- C9H3Cl2NO2S (space group No. 15), under an applied pressure of 1.5 GPa: r2SCAN+D4 V/N 11.8 Å3/atom [expt.: C9H3Cl2NO2S (C2/c) at ambient pressure: volume = 13.11 Å³/atom (120 K, diffraction)]
- DyBi2O4I (space group P4/mmm), Sn on Bi's site: HSE06 hybrid DFT (remark: 4f levels left out) ε(0/+) − Ev 0.82 eV, donor ionization energy (0/+) 1.35 eV, acceptor ionization energy (−/0) 1.17 eV, Ec − ε(−/0) 1.00 eV
- silicon diselenide (SiSe2) (space group No. 122), T = 600 K: r2SCAN+rVV10 heat-carrier mean free path (median) 16 nm, median phonon group velocity (heat-carrying modes) 1.8 km/s, thermal-conductivity-weighted median phonon lifetime 8.3 ps
- CrAlF6 (space group No. 148), T = 600 K: r2SCAN+U heat-carrier mean free path (median) 12 nm, median phonon group velocity (heat-carrying modes) 3.6 km/s, thermal-conductivity-weighted median phonon lifetime 2.7 ps